Simulation summary

According to r2SCAN, Ca4PdAu [C2/c] has a ρλ along the worst axis of 34.4 ×10⁻¹⁶ Ω m².

At the r2SCAN level, BC₄LiO₈ [Pnma] shows an energy above the convex hull of 115 meV per atom, a cohesive energy Ec of 5.86 eV/atom and a D_calc of 2.03 g/cm³.

At the r2SCAN level, orthorhombic CdF₃K [Pnma] shows an energy above the convex hull of 0.0 meV per atom, a cohesive energy Ec of 3.62 eV/atom and a D_calc of 4.28 g/cm³.

According to r2SCAN, CoGe₂IrLa [I4̄m2] has a Co spin moment magnitude (with SOC) of 1.27 Bohr magnetons.

According to DD-RSH-CAM, Tiᵢ in 4H-CSi has a zero-phonon line for hole capture in charge state +1 of 2.08 eV, a Franck–Condon relaxation energy on hole trapping by the +1 charge state of 0.33 eV, an avg. phonon energy (h⁺ capture at q = +1) of 92 meV and an emission peak energy for radiative hole capture in charge state +1 of 1.75 eV.

According to r2SCAN, CaAuIn2 [Cmcm] has a modulus of elasticity in shear of 35 GPa and a modulus of elasticity of 88 GPa.

According to PBE0, AgAlSe₂ [P3m1] (under uniaxial strain of -1.5% in the [11̄00] direction) has a calculated band gap of 2.5 eV. Measurements on unstrained AgAlSe2 (I-42d) find a band gap of 2.55 eV.

According to HSE06, AlGa₃PSb₃ [R3m] has an orientationally averaged effective hole mass (harmonic average) of 0.139 m_e and a mixing energy relative to Ga₄Sb₃P and Al₄Sb₃P in the P4̄3m structure of 2.232 meV per atom.

At the r²SCAN+rVV10 level, La₂PbS₄ [I4̄2d] shows a D_calc of 6.04 g/cm³, a formation energy with respect to competing phases of 4 meV per atom and a cohesive energy Ec of 5.41 eV/atom.

At the SevenNet-l3i5 (machine-learned potential) level, Ni₆Pd₂SbSn₃ [Pmm2] (under uniaxial strain of -0.5% in the [001] direction) shows an E_strain of 0.146 meV per atom and a uniaxial stress σ (positive in tension) of -0.567 GPa.

According to r²SCAN+rVV10, TiO₂ (100) (P4₂/mnm) covered by cubic GeTe (100) has a work of interfacial separation of 0.292 J m-2, a smallest cross-interface atomic separation of 2.00 Å and an interface dipole of -0.864 eV.

According to r2SCAN, Ba₂CaF₁₂Zn₃ [R3̄m] has an electron effective mass mn* (density of states) of 0.52 m_e, a Nc at room temperature of 9.3e+18 cm⁻³, an energy separation to the next conduction band of 1.45 eV, an effective hole mass of 1.9 m_e, an effective hole mass for density of states calculations of 4.4 m_e and a VB effective density of states at room temperature of 2.3e+20 cm⁻³.